C14H18Cl2N6O6 (space group P-1) was studied in r2SCAN+rVV10, where its occupation n_2p per N atom equals 3.9, its barycentre of the filled part of the N 2p band referenced to the valence band edge E<sub>v</sub> equals -4.69 eV, its occupation n_3p per Cl atom equals 5.1 and its barycentre of the filled part of the Cl 3p band referenced to the valence band edge E<sub>v</sub> equals -3.57 eV.

Within PBEsol, Zr2N2S (space group I4/mmm) is found to have a cell volume per atom of 20 A^3/atom. Experiment gives Zr2N2S (P-3m1) a volume of 14.43 Å³/atom (diffraction).

Ga on Ge's site in Ca2Ge (space group Fm-3m) was studied in r2SCAN with HSE06 band edges, where its number of unpaired spins in charge state +1 equals 2, its number of unpaired spins in charge state 0 equals 1 and its number of unpaired spins in charge state -1 equals 0.00.

Within HSE06, C8H8Cl2CoN4S2 (space group C2/c) is found to have a calculated energy band gap of 3.2 eV.

HfTiV4 (space group F-43m) was studied in r2SCAN, where its calculated energy band gap equals 0.0 eV.

Within r2SCAN+rVV10 with HSE06 band edges, YNiBi (100) (F-43m) contacted by LaTe (100) (Fm-3m) (remark: this method failed a lab check: a barrier's change between two metals on one substrate) is found to have a φ<sub>Bn</sub> of 0.04 eV and a φ<sub>Bp</sub> of 0.17 eV.

Pt<sub>2</sub>MoTeSe<sub>5</sub> (space group Cm) was studied in HSE06, where its calculated energy band gap equals 0.0 eV.

Within HISS, Gd<sub>3</sub>ScO (space group Pm-3m) (at 6 GPa) (remark: not the ground state) is found to have a calculated energy band gap of 0.0 eV.

Within r2SCAN, CoPdGe<sub>4</sub> (space group R-3m) (-2% biaxial strain in the (0001) plane) is found to have a D(E) averaged from about 0.2 eV below to about 0.2 eV above E<sub>F</sub> of 0.311 states/eV per atom and an average in-plane stress (σ<sub>xx</sub> + σ<sub>yy</sub>)/2 (tensile > 0) of -0.519 GPa.

Within r2SCAN+U, CrRhO<sub>4</sub> (space group Cmmm) is found to have a bulk modulus B<sub>0</sub> of 244 GPa.

NbNiPt<sub>5</sub> (space group P4/mmm) was studied in r2SCAN, where its total magnon bandwidth W<sub>mag</sub> equals 159 meV.

NbGaGe (space group Cmcm) was studied in r2SCAN, where its NN Ga–Ga separation equals 2.60 Å, its NN Ge–Ge separation equals 2.64 Å and its nearest-neighbour Nb–Ge distance equals 2.65 Å.

Within r2SCAN+SOC, Sb<sub>2</sub>Si<sub>3</sub>O<sub>9</sub> (space group P6<sub>3</sub>/m) is found to have a VB spin splitting of 0.00 meV, a linear spin-splitting coefficient for holes of 0.00 eV Å, a conduction-band spin splitting of 0.00 meV and a SOC-induced spin-splitting parameter α (conduction band) of 0.00 eV Å.

Within r2SCAN+rVV10, AlB<sub>2</sub> (0001) (P6/mmm) on a CuInO<sub>2</sub> (01-12) (R-3m) substrate is found to have a shortest distance across the interface of 1.79 Å and an interface dipole Δ of 0.10 eV.

Cs3ScO3 (space group P21/c) was studied in r2SCAN+rVV10, where its cell volume per atom equals 24 A^3/atom.

ordered GaTe<sub>0.75</sub>Se<sub>0.25</sub> (space group P3m1) (at 3 GPa) was studied in rVV10, where its lowest zone-center optical phonon frequency (negative if imaginary) equals 25.57 cm-1.

A (1 0 0) slab of Rb<sub>16</sub>Hg<sub>7</sub>CrF<sub>32</sub> (space group P4/mmm) was studied in r2SCAN, where its surface energy per unit area equals 0.2 J m⁻².

Within r2SCAN, SrVO<sub>2</sub>(PO<sub>4</sub>) (space group P2<sub>1</sub>/c) is found to have a high-frequency dielectric constant ε<sub>∞</sub> of 3.46, a vibrational part of the static dielectric constant of 8.98, a n of 1.86, a birefringence Δn of 0.107, a below-bandgap Fresnel reflectance of 0.090 and an electronic polarizability of 12.3 Å³ per formula unit.

Within r2SCAN, Ni<sub>2</sub>PtSi (space group Fmmm) is found to have an absorption cross section per unit volume of a small sphere in water from 400 to 700 nm of 14 μm²/μm³ and an absorption cross section per unit volume of a small sphere in water from 700 to 1350 nm of 3.0 μm²/μm³.

Fe<sub>2</sub>Cd (space group Fd-3m) was studied in r2SCAN, where its maximum local magnetic moment equals 2.82 μB, its spontaneous magnetization equals 1.41 T, its absolute spin polarisation at the Fermi level equals 57 % and its energy change from FM to the most stable non-FM ordering equals 50 meV per magnetic atom.

Zn4CsAs3 (space group P4/mmm, No. 123) (at 300 K) was studied in r2SCAN, where its force from third-order IFCs as % of that from second-order IFCs at classical thermal displacements equals 27, its 4ph percentage of the scattering rate of heat-carrying modes equals 16 and its Wigner coherence term as a percentage of total κ<sub>L</sub> equals 10.

Within r2SCAN+U, alpha-BiFeO<sub>3</sub> is found to have an energy above the convex hull of 4 meV/atom, a D<sub>calc</sub> of 8.29 g/cm3 and a formation energy per atom including spin-orbit coupling of -1.440 eV atom⁻¹. As measured, it has a density of 8.31 g/cm³ (polycrystal, pycnometer).

Cr2O3 (space group R-3c) (on the r2SCAN+U structure) was studied in TASK, where its calculated energy band gap equals 2.2 eV. When it is measured, the band gap is 3.5 eV (eskolaite).

Within r2SCAN, MnPdSb<sub>4</sub> (space group P2/m) is found to have a C11 of 98.2 GPa, a C12 of 67.5 GPa, a C13 of 44.5 GPa, a C22 of 69.9 GPa, a C23 of 32.7 GPa and a C33 of 146 GPa.

Within r2SCAN, MgZr5Al3 (space group P63/mcm) is found to have a 4d-projected local density of states at the Fermi level per eV per zirconium atom of 1.12 and a 3p-projected local density of states at the Fermi level per eV per aluminum atom of 0.23.

Within r2SCAN, ScMoRh<sub>6</sub> (space group P4/mmm) is found to have a plasma frequency of 5.34 eV, an rms electron group velocity at E<sub>F</sub> of 5.38 ×10⁵ m/s, an interconnect figure of merit ρλ of 9.85 ×10⁻¹⁶ Ω m², a minimum plasma frequency of 4.85 eV, a largest intraband plasma frequency of 5.57 eV and a figure of merit ρλ along the optimal transport axis of 9.20 ×10⁻¹⁶ Ω m².

K4Na2BiAs (space group P-6m2) was studied in r2SCAN+rVV10, where its energy offset between the first and second valence bands equals 0.00 eV.

TaNi<sub>2</sub> (110) (I4/mmm) on a TlInS<sub>2</sub> (0001) (P6<sub>3</sub>/mmc) substrate was studied in r2SCAN+rVV10, where its shortest distance across the interface equals 2.64 Å and its interface dipole Δ equals 1.52 eV.

LaNb<sub>2</sub>Ir<sub>2</sub> (space group I4/mmm) was studied in r2SCAN, where its D(E<sub>F</sub>) with spin-orbit interaction equals 0.61 per eV per atom and its cohesive energy E<sub>c</sub> including the spin-orbit interaction equals 6.50 eV atom⁻¹.

Within r2SCAN, CaLaAl<sub>3</sub>O<sub>7</sub> (space group Cmm2) is found to have an occupation n_2p per O atom of 5.2 and a barycentre of the filled part of the O 2p band referenced to the valence band edge E<sub>v</sub> of -1.77 eV.

Cu<sub>2</sub>SiS<sub>3</sub> (space group Cmc2<sub>1</sub>) was studied in HSE06+D3, where its formation energy per atom equals -0.6 eV atom⁻¹.

amorphous Ge23Se39Te38 was studied in r2SCAN+rVV10 (remark: a learned potential made the glass; its conductivities tend to be high), where its Cahill-Pohl minimum thermal conductivity at 300 K equals 0.24 W/(m K), its Cahill-Pohl minimum thermal conductivity at high temperature equals 0.24 W/(m K), its compressional wave velocity equals 2.16 km/s and its transverse sound velocity equals 1.17 km/s.